Calculated properties

scheelite CaWO₄ (uniaxial strain ∥ [001]: -2%) was studied in DFT (r2SCAN), where its lattice constant a equals 5.267 Å, its lattice constant c equals 11.11 Å, its density equals 6.203 g/cm³, its mean distance to the nearest neighbour equals 1.892 Å, its shortest distance from Ca to its first shell of neighbours equals 2.409 Å and its longest distance from Ca to its first shell of neighbours equals 2.478 Å. In experiments on unstrained CaWO4 (I41/a), the density is 6.12 g/cm³ (293 K). In experiments on unstrained CaWO4 (scheelite, I41/a), a = 5.242, c = 11.372 Å (298 K, X-ray diffraction). Within hybrid DFT (HSE06), ordered In₀.₅Al₀.₅P in I4̄2d is found to have a lattice constant a of 5.686 Å, a lattice constant c of 11.32 Å, a density of 3.697 g/cm³, a mean distance to the nearest neighbour of 2.418 Å, a shortest distance from In to its first shell of neighbours of 2.549 Å and a longest distance from In to its first shell of neighbours of 2.549 Å. O3 Sc1 Sm1 in Pnma was studied in revTPSS, where its lattice constant a equals 5.782 Å, its lattice constant b equals 7.974 Å and its lattice constant c equals 5.522 Å. When O3 Sc1 Sm1 (Pnma) is measured, a = 5.758, b = 7.975, c = 5.531 Å (diffraction, on the paper's own axes). Co1 Ir2 Ru1 in Pmmm (magnetic configuration: parallel) was studied in DFT-PBEsol, where its lattice constant a equals 2.664 Å, its lattice constant b equals 3.697 Å, its lattice constant c equals 5.278 Å, its density equals 17.39 g/cm³ and its mean distance to the nearest neighbour equals 2.601 Å. Within DFT (r2SCAN), Cu2 Hg1 S1 Sn1 Te3 in Cm (at p = 3 GPa) is found to have a lattice constant a of 8.449 Å, a lattice constant b of 8.484 Å, a lattice constant c of 7.232 Å, a density of 6.752 g/cm³, a mean distance to the nearest neighbour of 2.432 Å and a shortest distance from Te to its first shell of neighbours of 2.534 Å. Within DFT (r2SCAN), Co2 Cu2 Ni1 Pt1 in P4/mmm ((001) in-plane biaxial strain of -1%) is found to have a lattice constant a of 2.574 Å, a lattice constant c of 10.72 Å, a density of 11.66 g/cm³, a mean distance to the nearest neighbour of 2.510 Å, a shortest distance from Co to its first shell of neighbours of 2.535 Å and a longest distance from Co to its first shell of neighbours of 2.649 Å. Tl2Cu2SnS4 in Ibam was studied in DFT-PBE, where its lattice constant a equals 5.317 Å, its lattice constant b equals 11.710 Å and its lattice constant c equals 13.762 Å. Experiment gives it a = 5.379, b = 11.268, c = 13.413 Å (175 K, diffraction, on the paper's own axes). Within DFT (r2SCAN), ordered Cd₀.₂₅Zn₀.₇₅Te in R3m is found to have a lattice constant a of 4.394 Å, a lattice constant c of 43.31 Å, a density of 5.634 g/cm³ and a mean distance to the nearest neighbour of 2.666 Å. LaAlTiO5 in C2/c (+1.5% biaxial strain in the (001) plane) was studied in hybrid DFT (HSE06), where its lattice constant a equals 6.949 Å, its lattice constant b equals 9.075 Å, its lattice constant c equals 7.101 Å, its density equals 4.779 g/cm³, its mean distance to the nearest neighbour equals 1.880 Å and its shortest distance from La to its first shell of neighbours equals 2.318 Å. Within DFT (r2SCAN), Sr2RuH6 in Fm-3m is found to have a lattice constant a of 7.591 Å, a density of 4.287 g/cm³, a mean distance to the nearest neighbour of 1.933 Å, a shortest distance from Ru to its first shell of neighbours of 1.716 Å and a longest distance from Ru to its first shell of neighbours of 1.716 Å. Measurements on it find a = 7.6 Å (fluorite-type metal lattice, X-ray powder diffraction) and a density of 4.25 g/cm³ (fluorite-type metal lattice). Bi1 Sb2 Sc1 Te6 in R3m was studied in r2SCAN+rVV10, where its lattice constant a equals 4.267 Å, its lattice constant c equals 62.10 Å, its density equals 6.424 g/cm³ and its mean distance to the nearest neighbour equals 2.994 Å. Mg1 N2 Ti1 in R3̄m (at p = 1.5 GPa) was studied in hybrid DFT (HSE06), where its lattice constant a equals 2.992 Å, its lattice constant c equals 14.86 Å, its density equals 4.333 g/cm³, its mean distance to the nearest neighbour equals 2.096 Å, its shortest distance from N to its first shell of neighbours equals 2.065 Å and its longest distance from N to its first shell of neighbours equals 2.189 Å. Within DFT (r2SCAN), orthorhombic AgCNS in Pnnm ((001) in-plane biaxial strain of -1%) is found to have a lattice constant a of 6.874 Å, a lattice constant b of 11.14 Å, a lattice constant c of 4.210 Å, a density of 3.418 g/cm³, a mean distance to the nearest neighbour of 1.543 Å and a shortest distance from Ag to its first shell of neighbours of 2.188 Å. Experimentally, AgCNS (Pnnm) has a = 7.043, b = 11.219, c = 4.083 Å (diffraction, on the paper's own axes). Experimentally, unstrained AgCNS (C2/c) has a density of 3.746 g/cm³. alpha-CoI₂ was studied in HSEsol, where its lattice constant a equals 4.005 Å and its lattice constant c equals 6.823 Å. In experiments on it, a = 3.96, c = 6.65 Å (CdI2 type). Within DFT (r2SCAN), a substitutional Mg dopant (12-fold site) in delta-Cr (x_Mg = 6.25%) is found to have a lattice constant a of 4.550 Å and a change in volume per atom of 2.751 %. rock-salt PbSe in Fm3̄m was studied in DFT-PBEsol, where its lattice constant a equals 6.102 Å, its density equals 8.364 g/cm³ and its mean distance to the nearest neighbour equals 3.051 Å. In experiments on it, a = 6.15 Å (300 K) and the density is 8.274 g/cm³ (NaCl type, 300 K). Within DFT (r2SCAN), As at the Se position (site 2 of 2) in Cd1 Cu2 S1 Se3 Sn1 in Cm (site fraction 1/12) is found to have a lattice constant a of 8.135 Å, a lattice constant b of 8.185 Å, a lattice constant c of 6.968 Å, a mean distance from the doped site to its 4 nearest neighbours of 2.457 Å and a change in volume per atom of -0.171 %. Within DFT-PBE, Na1 P2 S6 Yb1 in P1̄ is found to have a lattice constant a of 7.034 Å, a lattice constant b of 7.262 Å, a cell angle α of 86.50 degrees, a cell angle β of 87.64 degrees and a cell angle γ of 88.55 degrees. As2 Bi1 Sb1 in R3m was studied in rev-vdW-DF2, where its lattice constant a equals 4.056 Å, its density equals 7.064 g/cm³ and its mean distance to the nearest neighbour equals 2.783 Å. Within DFT (r2SCAN), Ir1 Nb5 in Cmmm (at p = 8 GPa) is found to have a lattice constant a of 4.518 Å, a lattice constant b of 9.685 Å, a lattice constant c of 4.545 Å, a density of 10.97 g/cm³, a mean distance to the nearest neighbour of 2.766 Å and a shortest distance from Nb to its first shell of neighbours of 2.763 Å. Al3 As2 Cu1 Se2 in P4̄m2 was studied in DFT (r2SCAN), where its lattice constant a equals 3.973 Å, its lattice constant c equals 11.26 Å, its density equals 4.223 g/cm³ and its mean distance to the nearest neighbour equals 2.431 Å. SrGa2S4 in Fddd was studied in DFT-PBEsol, where its lattice constant a equals 12.143 Å, its lattice constant b equals 20.375 Å and its lattice constant c equals 20.751 Å. Experiment gives it a = 12.222, b = 20.501, c = 20.843 Å (orthorhombic layered, single crystal, 293 K, Fddd setting, single-crystal XRD, on the paper's own axes). Co4 Cu1 Ti1 in F4̄3m was studied in DFT-PBEsol, where its lattice constant a equals 6.505 Å. Within DFT (r2SCAN), Ga1 Hf1 V1 in I4/mmm is found to have a lattice constant a of 3.695 Å and a lattice constant c of 14.66 Å. Mn at the Co position (site 1 of 2) in Al16 Co7 Ti6 in Fm3̄m (site fraction 1/7) was studied in DFT-PBEsol, where its lattice constant a equals 11.69 Å, its mean distance from the doped site to its 8 nearest neighbours equals 2.419 Å and its change in volume per atom equals 0.779 %. Within AM05, N1 Ti1 is found to have a lattice constant a of 4.199 Å. In experiments on N1 Ti1 (Fm-3m), a = 4.234 Å (rock salt (B1), powder, X-ray diffraction). Within r2SCAN+rVV10, Al at the Pt position in Nb1 Pt1 S6 Sn1 in P3m1 (site fraction 1/4) is found to have a lattice constant a of 3.520 Å, a lattice constant c of 17.10 Å, a mean distance from the doped site to its 6 nearest neighbours of 2.411 Å and a change in volume per atom of -0.888 %. Within DFT-PBEsol, ordered Ca₅Mg₀.₅Cd₀.₅ in I4/mmm is found to have a lattice constant a of 5.517 Å, a lattice constant c of 28.85 Å, a density of 2.033 g/cm³ and a mean distance to the nearest neighbour of 3.579 Å. Within AM05, hexagonal CrH is found to have a lattice constant a of 2.643 Å and a lattice constant c of 4.294 Å. Measurements on CrH (P63/mmc) find a = 2.727 Å (hcp). Ge4 Ni4 Ti3 in Immm ((001) in-plane biaxial strain of +0.5%) was studied in DFT (r2SCAN), where its lattice constant a equals 3.797 Å, its lattice constant b equals 6.466 Å, its lattice constant c equals 12.36 Å, its density equals 7.320 g/cm³, its mean distance to the nearest neighbour equals 2.422 Å and its shortest distance from Ti to its first shell of neighbours equals 2.637 Å. L12 TiPd₃ in Pm3̄m was studied in DFT (r2SCAN), where its lattice constant a equals 3.893 Å, its density equals 10.33 g/cm³, its mean distance to the nearest neighbour equals 2.753 Å, its shortest distance from Pd to its first shell of neighbours equals 2.753 Å and its longest distance from Pd to its first shell of neighbours equals 2.753 Å. Measurements on it find a = 3.82 Å (diffraction). O4 V1 Y1 in I4₁/amd was studied in DFT (r2SCAN), where its lattice constant a equals 7.131 Å, its lattice constant c equals 6.296 Å, its density equals 4.229 g/cm³ and its mean distance to the nearest neighbour equals 1.810 Å. In the lab, it shows a = 7.14 Å (H0_3 type) and a density of 4.25 g/cm³ (zircon, calculated from X-ray cell).